Simulation summary

r2SCAN predicts that YbPd2Ge2 [I4/mmm] has an energy above hull of 0.0 meV/atom, a cohesive energy of 4.36 eV/atom, a states at Fermi level of 0.83 per eV per atom, an unenhanced Sommerfeld coefficient of 9.70 mJ/(mol K²), a density of 9.62 g/cm³ and a formation energy with spin-orbit coupling of -0.765 eV/atom.
r2SCAN predicts that KPdBrF2 [Cmcm] has an energy above hull of 40 meV/atom, a cohesive energy of 3.37 eV/atom, a states at Fermi level of 0.23 per eV per atom, an unenhanced Sommerfeld coefficient of 2.75 mJ/(mol K²) and a density of 4.67 g/cm³.
r2SCAN+rVV10 predicts that AsCl3Eu2Yb [P4/mmm, no. 123] has an energy above hull of 50 meV/atom, a cohesive energy of 4.30 eV/atom, a states at Fermi level of 0.14 per eV per atom, an unenhanced Sommerfeld coefficient of 2.38 mJ/(mol K²), a density of 5.54 g/cm³ and a formation energy with spin-orbit coupling of -2.280 eV/atom.
r2SCAN predicts that B2MoW [Amm2, no. 38] has an energy above hull of 13 meV/atom, a cohesive energy of 6.94 eV/atom, a states at Fermi level of 0.40 per eV per atom, an unenhanced Sommerfeld coefficient of 3.80 mJ/(mol K²), a density of 12.13 g/cm³ and a formation energy with spin-orbit coupling of -0.432 eV/atom.
r2SCAN gives AlIr2Mn2SiTi2 [P-4m2, no. 115] an energy above hull of 67 meV/atom, a cohesive energy of 5.52 eV/atom, a states at Fermi level of 0.06 per eV per atom, an unenhanced Sommerfeld coefficient of 1.20 mJ/(mol K²), a density of 10.17 g/cm³ and a formation energy with spin-orbit coupling of -0.721 eV/atom.
r2SCAN gives Gd2PbRh2 [Cmmm, no. 65] an energy above hull of 5 meV/atom, a cohesive energy of 5.08 eV/atom, a states at Fermi level of 0.61 per eV per atom, an unenhanced Sommerfeld coefficient of 7.20 mJ/(mol K²), a density of 10.62 g/cm³ and a formation energy with spin-orbit coupling of -0.740 eV/atom.
r2SCAN gives ZrCoBN [P4/nmm] an energy above hull of 78 meV/atom, a cohesive energy of 6.42 eV/atom, a states at Fermi level of 0.57 per eV per atom, an unenhanced Sommerfeld coefficient of 5.36 mJ/(mol K²) and a density of 7.19 g/cm³.
r2SCAN gives Rh2InSi [Cmcm] an energy above hull of 41 meV/atom, a cohesive energy of 5.15 eV/atom, a states at Fermi level of 0.30 per eV per atom, an unenhanced Sommerfeld coefficient of 2.80 mJ/(mol K²) and a density of 9.62 g/cm³.
r2SCAN+rVV10 predicts that NiTeZn [R3m, no. 160] has an energy above hull of 73 meV/atom, a cohesive energy of 3.31 eV/atom, a states at Fermi level of 0.56 per eV per atom, an unenhanced Sommerfeld coefficient of 3.93 mJ/(mol K²), a density of 7.18 g/cm³ and a formation energy with spin-orbit coupling of -0.278 eV/atom.
r2SCAN predicts that As3HfY2 [P-3m1, no. 164] has an energy above hull of 11 meV/atom, a cohesive energy of 5.45 eV/atom, a states at Fermi level of 0.25 per eV per atom, an unenhanced Sommerfeld coefficient of 3.54 mJ/(mol K²), a density of 7.08 g/cm³ and a formation energy with spin-orbit coupling of -1.583 eV/atom.
r2SCAN gives Ba2In2Mg3 [C2/m, no. 12] an energy above hull of 64 meV/atom, a cohesive energy of 2.32 eV/atom, a states at Fermi level of 0.49 per eV per atom, an unenhanced Sommerfeld coefficient of 8.12 mJ/(mol K²) and a density of 4.18 g/cm³.
r2SCAN predicts that Be4MnRu [F-43m, no. 216] has an energy above hull of 0.0 meV/atom, a cohesive energy of 4.52 eV/atom, a states at Fermi level of 0.24 per eV per atom, an unenhanced Sommerfeld coefficient of 3.42 mJ/(mol K²) and a density of 5.68 g/cm³.
r2SCAN predicts that O8P2ScSr [C2/m, no. 12] has an energy above hull of 118 meV/atom, a cohesive energy of 5.79 eV/atom, a states at Fermi level of 0.29 per eV per atom, an unenhanced Sommerfeld coefficient of 8.2 mJ/(mol K²) and a density of 3.22 g/cm³.
r2SCAN predicts that AlPd2Sr [Pmmn, no. 59] has an energy above hull of 9 meV/atom, a cohesive energy of 4.18 eV/atom, a states at Fermi level of 0.32 per eV per atom, an unenhanced Sommerfeld coefficient of 3.00 mJ/(mol K²) and a density of 6.15 g/cm³.
r2SCAN gives CaGa2LaPd2 [P-3m1, no. 164] an energy above hull of 55 meV/atom, a cohesive energy of 4.10 eV/atom, a states at Fermi level of 0.64 per eV per atom, an unenhanced Sommerfeld coefficient of 9.06 mJ/(mol K²) and a density of 6.68 g/cm³.
r2SCAN predicts that IrMgRhSn [F-43m, no. 216] has an energy above hull of 1 meV/atom, a cohesive energy of 4.91 eV/atom, a states at Fermi level of 0.44 per eV per atom, an unenhanced Sommerfeld coefficient of 4.12 mJ/(mol K²), a density of 11.65 g/cm³ and a formation energy with spin-orbit coupling of -0.507 eV/atom.
r2SCAN gives FeMgPd6 [P4/mmm, no. 123] an energy above hull of 7 meV/atom, a cohesive energy of 4.18 eV/atom, a states at Fermi level of 0.78 per eV per atom, an unenhanced Sommerfeld coefficient of 14.64 mJ/(mol K²) and a density of 10.1 g/cm³.
r2SCAN gives B2RuTi2 [P4/mbm, no. 127] an energy above hull of 48 meV/atom, a cohesive energy of 6.57 eV/atom, a states at Fermi level of 0.17 per eV per atom, an unenhanced Sommerfeld coefficient of 1.95 mJ/(mol K²) and a density of 6.67 g/cm³.
r2SCAN predicts that Ir3La [R-3m, no. 166] has an energy above hull of 4 meV/atom, a cohesive energy of 6.91 eV/atom, a states at Fermi level of 0.81 per eV per atom, an unenhanced Sommerfeld coefficient of 7.64 mJ/(mol K²), a density of 16.02 g/cm³ and a formation energy with spin-orbit coupling of -0.586 eV/atom. Measurements on Ir3La (R-3m) find a Sommerfeld coefficient of 11.52 mJ/(mol K²) (at a low temperature, from the heat capacity, on a polycrystal).
r2SCAN gives GeRh3Zr4 [Pm, no. 6] an energy above hull of 68 meV/atom, a cohesive energy of 6.20 eV/atom, a states at Fermi level of 0.55 per eV per atom, an unenhanced Sommerfeld coefficient of 10.40 mJ/(mol K²) and a density of 8.36 g/cm³.
r2SCAN gives Cu6AuZn2 [C2/m] an energy above hull of 11 meV/atom, a cohesive energy of 3.38 eV/atom, a states at Fermi level of 0.27 per eV per atom, an unenhanced Sommerfeld coefficient of 5.67 mJ/(mol K²), a density of 10.37 g/cm³ and a formation energy with spin-orbit coupling of -0.083 eV/atom.
r2SCAN gives Ti5NiPd4 [P4/mmm] an energy above hull of 26 meV/atom, a cohesive energy of 4.95 eV/atom, a states at Fermi level of 0.89 per eV per atom, an unenhanced Sommerfeld coefficient of 21.1 mJ/(mol K²) and a density of 8.00 g/cm³.
r2SCAN gives LiSr4Ag3 [Pmm2] an energy above hull of 9 meV/atom, a cohesive energy of 2.38 eV/atom, a states at Fermi level of 0.63 per eV per atom, an unenhanced Sommerfeld coefficient of 11.84 mJ/(mol K²) and a density of 4.30 g/cm³.
r2SCAN gives D023 TiAl3 [I4/mmm] an energy above hull of 0.0 meV/atom, a cohesive energy of 4.31 eV/atom, a states at Fermi level of 0.32 per eV per atom, an unenhanced Sommerfeld coefficient of 3.00 mJ/(mol K²) and a density of 3.44 g/cm³. Measurements on TiAl3 (D0_22, I4/mmm) find a density of 3.369 g/cm³.
r2SCAN gives InNa4Pu3S8 [R-3m, no. 166] an energy above hull of 21 meV/atom, a cohesive energy of 4.21 eV/atom, a states at Fermi level of 0.06 per eV per atom, an unenhanced Sommerfeld coefficient of 2.1 mJ/(mol K²), a density of 5.35 g/cm³ and a formation energy with spin-orbit coupling of -1.695 eV/atom.
r2SCAN predicts that AgNiSn4Sr2 [Amm2, no. 38] has an energy above hull of 11 meV/atom, a cohesive energy of 3.51 eV/atom, a states at Fermi level of 0.40 per eV per atom, an unenhanced Sommerfeld coefficient of 7.52 mJ/(mol K²), a density of 6.50 g/cm³ and a formation energy with spin-orbit coupling of -0.487 eV/atom.
r2SCAN gives CoNi5Pd2 [Immm, no. 71] an energy above hull of 88 meV/atom, a cohesive energy of 4.45 eV/atom, a states at Fermi level of 0.87 per eV per atom, an unenhanced Sommerfeld coefficient of 16.40 mJ/(mol K²) and a density of 9.86 g/cm³.
r2SCAN+U predicts that Mo17O47 [P1, no. 1] has an energy above hull of 8 meV/atom, a states at Fermi level of 0.06 per eV per atom, an unenhanced Sommerfeld coefficient of 9.6 mJ/(mol K²) and a density of 4.53 g/cm³.
r2SCAN predicts that DyZn5 [P6/mmm, no. 191] has an energy above hull of 0.0 meV/atom, a states at Fermi level of 0.29 per eV per atom, an unenhanced Sommerfeld coefficient of 4.14 mJ/(mol K²) and a density of 8.23 g/cm³.
r2SCAN predicts that PdSb2Tb [P4/nmm, no. 129] (remark: 4f levels left out) has an energy above hull of 65 meV/atom, a states at Fermi level of 0.55 per eV per atom, an unenhanced Sommerfeld coefficient of 5.16 mJ/(mol K²), a density of 8.99 g/cm³ and a formation energy with spin-orbit coupling of -0.886 eV/atom.
r2SCAN predicts that BaCuIr2 [R3m, no. 160] has an energy above hull of 44 meV/atom, a cohesive energy of 5.27 eV/atom, a states at Fermi level of 0.49 per eV per atom, an unenhanced Sommerfeld coefficient of 4.60 mJ/(mol K²), a density of 10.6 g/cm³ and a formation energy with spin-orbit coupling of -0.231 eV/atom.
r2SCAN gives Bi5Rh2O12 [C2/m] an energy above hull of 36 meV/atom, a cohesive energy of 4.10 eV/atom, a states at Fermi level of 0.26 per eV per atom, an unenhanced Sommerfeld coefficient of 11.8 mJ/(mol K²), a density of 8.93 g/cm³ and a formation energy with spin-orbit coupling of -1.004 eV/atom.